Simulation summary

[DFT-r2SCAN] rhombohedral Ba3BiO6Sr in R-3: shear modulus of elasticity = 36.6 GPa, E-modulus = 95.0 GPa, Poisson ratio = 0.30, mass density = 6.56 g cm⁻³, B = 77.4 GPa, elastic anisotropy (universal index) = 0.37
[DFT-r2SCAN] orthorhombic tellurium dioxide in Ima2: shear modulus of elasticity = 24.0 GPa, E-modulus = 58.2 GPa, Poisson ratio = 0.21, mass density = 5.22 g cm⁻³, B = 28.9 GPa, elastic anisotropy (universal index) = 3.3 [experiment: TeO2 (P41212): Young's modulus 45 GPa; TeO2 (P43212): bulk modulus 45.3 GPa (single crystal, 303 K, resonant ultrasound spectroscopy); TeO2 (amorphous): shear modulus 20.6 GPa (298 K, ultrasonic); TeO2 (tetragonal, P41212): Poisson's ratio 0.303 (293 K, Hill average from single-crystal constants, ultrasonic pulse); TeO2 (α (paratellurite), P41212): density 6 g/cm³ (single crystal)]
[DFT-r2SCAN] ErCuGe in P63mc: shear modulus of elasticity = 63.6 GPa, E-modulus = 158 GPa, Poisson ratio = 0.24, mass density = 9.24 g cm⁻³, B = 95.7 GPa, elastic anisotropy (universal index) = 0.65
[DFT-r2SCAN] Mn9RuSn2 in P-3m1: shear modulus of elasticity = 45 GPa, E-modulus = 114 GPa